Simulation summary

compound  symmetry  case  functional  volume [A^3/atom]  experiment
Nb$_3$MnFe$_8$  R3m, rhombohedral  -  r²SCAN  13.4  -
Ho$_2$Cu$_2$O$_2$SeS  P4mm, tetragonal  -  r²SCAN  15.5  -
Rb2AlH5  P4/mmm  -  SCAN  17.1  -
CrFe$_2$CoP$_2$  Pmc2$_1$, orthorhombic  -  r²SCAN  11.3  -
NbW$_4$Mo$_5$  P4/mmm, tetragonal  -  r²SCAN-L  16.1  -
Rb$_2$BeGeTe$_2$Se$_2$  C2/c, monoclinic  -  r²SCAN+rVV10  32.7  -
Li$_2$PdAg$_2$  P4/mmm, tetragonal  -  rev-vdW-DF2  14.7  -
Zr$_2$Ni$_2$Ge  P4/mbm, tetragonal  -  r²SCAN  15.9  -
LaCoH$_6$  R$\bar{3}$m, rhombohedral  -  TM  8.1  -
KScGeBr$_3$Cl$_3$  P1, triclinic  -  PET-MAD-S 1.6 (machine-learned potential)  31.9  -
Sc$_8$GaC$_4$  I4/m, tetragonal  -  r²SCAN  17.0  -
Sb$_8$Se$_9$S$_3$  P$\bar{1}$, triclinic  -  r²SCAN+rVV10  27.2  -
2H-YCuO$_2$  P6$_3$/mmc, hexagonal  +1.6% uniaxial strain along [0001]  MS-B86bl  15.8  -
LaPt$_3$Si  P4mm, tetragonal  -  r²SCAN  18.7  -
Fr2TeCl6  Fm-3m  -  HSE  35.6  -
Na$_3$Bi$_2$CrSe$_6$  C2/m, monoclinic  -  r²SCAN+rVV10  24.5  -
Hf$_2$CuSi$_4$  Cmcm, orthorhombic  -  r²SCAN  15.5  -
SrNiPb2  Cmcm  -  r²SCAN  26.7  -
Ta$_3$NbAu$_6$  Amm2, orthorhombic  -  GGA-PBEsol  17.0  -
Sr5N3  Cmcm  -  r²SCAN+rVV10  25.8  -
Ca$_4$BiSbI$_2$  P2/m, monoclinic  -  r²SCAN+rVV10  34.6  -
PaOSCl  R3m, rhombohedral  -  r²SCAN+rVV10  20.8  -
RbCuZrS$_3$  Cmcm, orthorhombic  -  GGA-PBE  23.2  -
SrLaScO$_4$  Cmc2$_1$, orthorhombic  -  r²SCAN  14.8  -
Ca2ZrO4  I4/mmm  -  HSE  14.4  -
C8H10Br2Cl4N6O2Pd  P-1  -  r²SCAN+rVV10  13.2  volume 13.76 Å³/atom (295 K, diffraction)
SrAg2SnSe2S2  C2  -  r²SCAN+rVV10  24.9  -
Ac$_3$Pd$_4$H$_{12}$  Im$\bar{3}$m, cubic  -  r²SCAN  12.2  -
BiAlO$_3$  I4/mcm, tetragonal  -  r²SCAN  10.7  -
AgMo6Se4S4  P1  -  r²SCAN  19.8  -
MgZrNi$_2$  Immm, orthorhombic  -  HISS  14.9  -
Cs$_3$Pu$_3$SbS$_8$  R$\bar{3}$m, rhombohedral  -  r²SCAN+rVV10  31.1  -